Simulation summary

tetragonal PbCdP2 (I-42d, no. 122) by DFT (PBEsol) → lowest optical phonon at the zone centre (negative if imaginary) 47.31 cm⁻¹, mean linear thermal expansion coefficient at 300 K 4.775 10⁻⁶/K, mean Grüneisen parameter at 300 K 0.565, heat capacity at constant pressure at 300 K 92.36 J/(mol K), entropy at 298.15 K 146.56 J/(mol K)
cubic Sc4As3Se (Pm-3m, no. 221) by r2SCAN meta-GGA → lowest optical phonon at the zone centre (negative if imaginary) 104.2 cm⁻¹, mean linear thermal expansion coefficient at 300 K 10.89 10⁻⁶/K, mean Grüneisen parameter at 300 K 1.593, heat capacity at constant pressure at 300 K 190.80 J/(mol K), entropy at 298.15 K 240.24 J/(mol K)
hexagonal VTaB4 (P6/mmm, no. 191) by r2SCAN meta-GGA → lowest optical phonon at the zone centre (negative if imaginary) 170.9 cm⁻¹, mean linear thermal expansion coefficient at 300 K 5.875 10⁻⁶/K, thermal expansion coefficient across the c axis at 300 K 2.862 10⁻⁶/K, thermal expansion coefficient along the c axis at 300 K 11.90 10⁻⁶/K, mean Grüneisen parameter at 300 K 1.694, heat capacity at constant pressure at 300 K 96.72 J/(mol K)
MgNiSi (P4/nmm) by PET-OMAD-S (machine-learned potential) → lowest optical phonon at the zone centre (negative if imaginary) 145.9 cm⁻¹, mean linear thermal expansion coefficient at 300 K 16.33 10⁻⁶/K, mean Grüneisen parameter at 300 K 1.724, heat capacity at constant pressure at 300 K 69.06 J/(mol K), entropy at 298.15 K 80.52 J/(mol K)
rhombohedral Al2AsSb (R-3m, no. 166) by DFT (PBEsol) → lowest optical phonon at the zone centre (negative if imaginary) 97.16 cm⁻¹, mean linear thermal expansion coefficient at 300 K 15.13 10⁻⁶/K, thermal expansion coefficient across the c axis at 300 K 15.36 10⁻⁶/K, thermal expansion coefficient along the c axis at 300 K 14.66 10⁻⁶/K, mean Grüneisen parameter at 300 K 1.812, heat capacity at constant pressure at 300 K 98.00 J/(mol K)
AgCuAl2S4 (I-42m) by DFT (PBEsol) → lowest optical phonon at the zone centre (negative if imaginary) 68.77 cm⁻¹, mean linear thermal expansion coefficient at 300 K 5.223 10⁻⁶/K, mean Grüneisen parameter at 300 K 0.653, heat capacity at constant pressure at 300 K 175.36 J/(mol K), entropy at 298.15 K 231.84 J/(mol K)
tetragonal Bi2O2Se (I4/mmm, no. 139), external pressure of 5 GPa by DFT (PBEsol) → lowest optical phonon at the zone centre (negative if imaginary) 74.60 cm⁻¹, mean linear thermal expansion coefficient at 300 K 11.40 10⁻⁶/K, thermal expansion coefficient across the c axis at 300 K 10.66 10⁻⁶/K, thermal expansion coefficient along the c axis at 300 K 12.88 10⁻⁶/K, mean Grüneisen parameter at 300 K 1.774, heat capacity at constant pressure at 300 K 112.80 J/(mol K) [observed: Bi2O2Se (I4/mmm) at ambient pressure: linear thermal expansion coefficient = 28.2 10⁻⁶/K (along c, 298 to 398 K, X-ray diffraction)]
pyrite-type SnO2 by r2SCAN meta-GGA → lowest optical phonon at the zone centre (negative if imaginary) 109.8 cm⁻¹, mean linear thermal expansion coefficient at 300 K 4.645 10⁻⁶/K, mean Grüneisen parameter at 300 K 1.156, heat capacity at constant pressure at 300 K 55.65 J/(mol K), entropy at 298.15 K 52.38 J/(mol K) [observed: SnO2 (P42/mnm): Grüneisen parameter = 0.88, heat capacity = 53.2 J/(mol K) (298.15 K), standard entropy = 49 J/(mol K) (298 K); SnO2 (rutile, P42/mnm): linear thermal expansion coefficient = 3.4 10⁻⁶/K]
orthorhombic AlGa3P2N2 (Cmm2, no. 35) by DFT (PBEsol) → lowest optical phonon at the zone centre (negative if imaginary) 121.0 cm⁻¹, mean linear thermal expansion coefficient at 300 K 4.878 10⁻⁶/K, mean Grüneisen parameter at 300 K 0.797, heat capacity at constant pressure at 300 K 161.36 J/(mol K), entropy at 298.15 K 169.60 J/(mol K)
cubic RuWTa2 (F-43m, no. 216) by DFT (PBEsol) → lowest optical phonon at the zone centre (negative if imaginary) 153.8 cm⁻¹, mean linear thermal expansion coefficient at 300 K 5.905 10⁻⁶/K, mean Grüneisen parameter at 300 K 1.884, heat capacity at constant pressure at 300 K 97.92 J/(mol K), entropy at 298.15 K 138.36 J/(mol K)
cubic LaAg2Ca (Fm-3m, no. 225) by PET-OMAD-S (machine-learned potential) → lowest optical phonon at the zone centre (negative if imaginary) 65.00 cm⁻¹, mean linear thermal expansion coefficient at 300 K 15.76 10⁻⁶/K, mean Grüneisen parameter at 300 K 1.432, heat capacity at constant pressure at 300 K 99.84 J/(mol K), entropy at 298.15 K 191.76 J/(mol K)
BAl3Sb4 (P-4m2) by DFT (PBEsol) → lowest optical phonon at the zone centre (negative if imaginary) 44.51 cm⁻¹, mean linear thermal expansion coefficient at 300 K 4.555 10⁻⁶/K, mean Grüneisen parameter at 300 K 0.595, heat capacity at constant pressure at 300 K 178.00 J/(mol K), entropy at 298.15 K 248.00 J/(mol K)